Task: estimate the r²SCAN result for La2V2Ge3 [Ima2].
Answer: largest local moment 1.63 μB, magnetisation μ_0M 0.21 T, absolute spin polarisation at the Fermi level 68 % and energy advantage of parallel spin alignment over the best alternative arrangement -77 meV per magnetic atom

Q: What does r2SCAN+U+rVV10 and HSE06 give for MnBr2 [R-3m]?
A: The electronic contribution to the dielectric constant is 3.65, the vibrational part of the static dielectric constant is 3.51, the refractive index n is 1.91, the refractive index anisotropy (Δn) is 0.154, the normal-incidence reflectance below the band gap is 0.098 and the electronic polarizability is 9.05 Å³ per formula unit.

Q: What does r²SCAN give for BaIr2GaGe (barium iridium gallium germanide) [P4/nmm]?
A: The heat of formation is -0.59 eV atom⁻¹.

Task: estimate the r2SCAN+rVV10 with HSE06 band edges result for La2SiO5 (100) [P21/c] on SiO2 (01-11) [P3221].
Answer: valence-band edge of La2SiO5 above that of SiO2 2.15 eV and conduction-band edge of La2SiO5 above that of SiO2 0.52 eV

Q: What does r²SCAN give for Zr4RhCu3 [R-3m]?
A: The average Bader volume of Zr is 15.1 Å^3, the average Bader volume of Rh is 24.2 Å^3 and the average Bader volume of Cu is 18.2 Å^3.

Task: estimate the HSE06 result for substitutional manganese on the silicon site in α-Si3N4 (on the 6c site with fractional coordinates (0.08, 0.51, 0)) (remark: further charges may be stable).
Answer: (+/0) level relative to the valence band maximum 0.82 eV, (+/0) level's depth below the conduction band minimum 5.32 eV, (0/-) level relative to the valence band maximum 1.84 eV, (0/-) level's depth below the conduction band minimum 4.29 eV, (-/2-) level relative to the valence band maximum 3.29 eV and (-/2-) level's depth below the conduction band minimum 2.85 eV

Q: What does r2SCAN+rVV10 give for the (100) surface plane of ZnSiSe2 [Pnma]?
A: The surface energy is 0.13 J m⁻².

Task: estimate the r²SCAN result for CsTlCuF6 [Imma].
Answer: E_above_hull 12 meV per atom, cohesive energy E_c 3.54 eV atom⁻¹, crystal density 5.36 g/cm3 and formation energy E_f calculated with spin–orbit coupling (SOC) -2.195 eV atom⁻¹

Q: What does r²SCAN give for AgCuSe3 (silver copper selenide) [C2/c]?
A: The average QTAIM charge of Ag is 0.40 e, the average QTAIM charge of Cu is 0.44 e and the average QTAIM charge of Se is -0.28 e.

Task: estimate the r2SCAN+rVV10 result for non-crystalline Se-Te-Ge-Sb (29 at.% Te, 22 at.% Ge and 10 at.% Sb, balance Se) (remark: a learned potential made the glass; its conductivities tend to be high).
Answer: Cahill-Pohl minimum thermal conductivity at room temperature 0.24 W/mK, Cahill minimum lattice thermal conductivity κ_min at high temperature 0.25 W/mK, longitudinal sound velocity 2.19 km/s and shear wave speed 1.16 km/s

Q: What does r2SCAN+rVV10 give for Fm-3m Ag(111) on R-3m RbLaS2(0001)?
A: The closest atomic contact across the interface is 3.45 Å and the interfacial dipole is 2.07 eV.

Task: estimate the r2SCAN+rVV10 with HSE06 band edges result for substitutional bromine on the selenium site in orthorhombic SiSe2.
Answer: ZPL position for hole capture by a center of charge 0 1.47 eV, Franck–Condon relaxation energy on hole trapping by the 0 charge state 0.94 eV, average phonon energy ⟨ħω⟩ for hole trapping at a defect of charge 0 18 meV, lower bound to the Huang-Rhys S factor for hole capture at a centre in charge state 0 52.2 and ΔE_b (classical, nonradiative hole capture, q = 0) 0.07 eV

Task: estimate the r2SCAN+rVV10 result for CsInSb (cesium indium antimonide) [C2/m].
Answer: E_above_hull 0.0 meV per atom, cohesive energy E_c 2.62 eV atom⁻¹, crystal density 5.47 g/cm3 and formation energy E_f calculated with spin–orbit coupling (SOC) -0.548 eV atom⁻¹

Task: estimate the rev-vdW-DF2 result for Ga3Al5N8 (gallium aluminum nitride) [Pm] (ordered Pm structure with 58% unlike-atom pairs) (remark: doubtful: it includes the strain energy of another functional's geometry).
Answer: total energy minus that of the Pm configuration in which 50% of pairs are unlike -1.917 meV per atom

Task: estimate the r²SCAN result for Rh4Ir4Pt5 intermetallic [I4/m].
Answer: V_zz at the Rh nucleus -0.95 ×10²¹ V/m²

Q: What does r²SCAN give for ZrPd4Sn intermetallic [Cmmm]?
A: The heat of formation is -0.67 eV atom⁻¹.

Q: What does PBEsol+D3(BJ) give for CdSiS3 [R-3]?
A: The heat of formation is -0.68 eV atom⁻¹.

Q: What does r²SCAN give for Fr3LuF6 (francium lutetium fluoride) [I4/m]?
A: The electron effective mass in the ab plane is 0.39 m_0 and the electron mass parallel to the c-axis is 0.45 m_0.

Q: What does r²SCAN give for Ni2CuAl intermetallic [Cmmm]?
A: The heat of formation is -0.34 eV atom⁻¹.
Experiment gives Ni2CuAl (alloy, Pm-3m) a formation enthalpy of -0.4032 eV/atom (high-temperature direct reaction calorimetry).

Task: estimate the PBEsol result for HgZrF6 (mercury zirconium fluoride) [R-3].
Answer: crystal density 4.481 g/cm3, average nearest-neighbor distance ⟨d_NN⟩ 2.044 Å, a 5.908 Å, cell parameter along the c axis 14.92 Å and ⟨d_NN⟩ (Zr site, 6-fold coordination) 2.009 Å

Task: estimate the r2SCAN+U result for CuPtF6 [Cc].
Answer: heat of formation -1.68 eV atom⁻¹

Task: estimate the r2SCAN+rVV10 with HSE06 band edges result for substitutional manganese on the vanadium site in V2O9Se2 [P21/c] (Wyck. 4e, frac. coords [0.04, 0.17, 0.43]) (remark: further charges may be stable).
Answer: (0/-) level relative to the valence band maximum 1.81 eV and (0/-) level's depth below the conduction band minimum 1.49 eV

Task: estimate the PBEsol0 result for HfO2 [Pca21].
Answer: wavenumber of the lowest-lying optical phonon at the Brillouin zone centre (negative if imaginary) 127.2 cm-1

Task: estimate the r2SCAN+rVV10 result for amorphous Sb35Ge13Se27Te25 (remark: a learned potential made the glass).
Answer: phonon heat capacity C_v(100 K) in the harmonic approximation 0.187 J/(g K), phonon heat capacity C_v(150 K) in the harmonic approximation 0.211 J/(g K), phonon heat capacity C_v(200 K) in the harmonic approximation 0.222 J/(g K), phonon heat capacity C_v(250 K) in the harmonic approximation 0.227 J/(g K), phonon heat capacity C_v(300 K) in the harmonic approximation 0.230 J/(g K) and phonon heat capacity C_v(400 K) in the harmonic approximation 0.233 J/(g K)

Q: What does r²SCAN give for CuMg2GaSe4 (copper magnesium gallium selenide) [I-42m]?
A: The B_0 is 58 GPa.

Task: estimate the r2SCAN+rVV10 result for ML WS2 contacted by Ag (100).
Answer: work of adhesion W_adh for rigid separation 0.677 J m⁻², monolayer–substrate separation 2.68 Å and work function Φ of the contact 4.35 eV

Q: What does r2SCAN+rVV10 give for graphite (C) [P63/mmc]?
A: The stiffness coefficient c11 is 1106 GPa, the stiffness coefficient c12 is 191 GPa, the stiffness coefficient c13 is -4.5 GPa, the stiffness coefficient c33 is 41.5 GPa and the stiffness coefficient c44 is 4.3 GPa.
When C (P63/mmc) is measured, the C11 is 1060 GPa (graphite, 298 K, highly ordered pyrolytic graphite, in air), the C12 is 180 GPa (graphite, 300 K), the C13 is 15 GPa (graphite, velocity of sound), the C33 is 36.6 GPa (graphite, X-ray c-axis compression) and the C44 is 4.5 GPa (graphite, single crystal, 293 K).

Task: estimate the r2SCAN+rVV10 result for a random solid solution of CuAl(Te0.625S0.375)2 [I-42d].
Answer: mixing energy 53.2 meV per atom, mixing enthalpy interaction parameter 0.454 eV per shared site, crystal density 4.86 g/cm3 and volume expansion relative to Vegard's rule -0.2 %

Q: What does r²SCAN give for BaAu2Zn5 intermetallic [Immm]?
A: The stiffness coefficient c11 is 80.0 GPa, the stiffness coefficient c12 is 52.6 GPa, the stiffness coefficient c13 is 54.9 GPa, the stiffness coefficient c22 is 105 GPa, the stiffness coefficient c23 is 46.5 GPa and the stiffness coefficient c33 is 97.8 GPa.

Task: estimate the r²SCAN result for TlPuO5C [P63/mmc].
Answer: hole effective mass m_h* in the (001) plane 29 m_0

Q: What does r²SCAN give for VH2 on GaN (0001)?
A: The specific interface energy γ_i is 1.48 J m⁻².

Q: What does r2SCAN with HSE06 band edges give for substitutional gallium on the germanium site in KGeH3 [P21/m] (remark: further charges may be stable)?
A: The ZPL position for hole capture by a center of charge -1 is 1.85 eV, the Franck–Condon relaxation energy on hole trapping by the -1 charge state is 0.88 eV, the average phonon energy ⟨ħω⟩ for hole trapping at a defect of charge -1 is 97 meV, the ΔE_b (classical, nonradiative hole capture, q = -1) is 0.27 eV, the luminescence band maximum for radiative capture of a hole by the defect with charge -1 is 0.97 eV and the photoluminescence linewidth at room temperature for recombination of a valence-band hole with the defect in charge state -1 is 0.71 eV.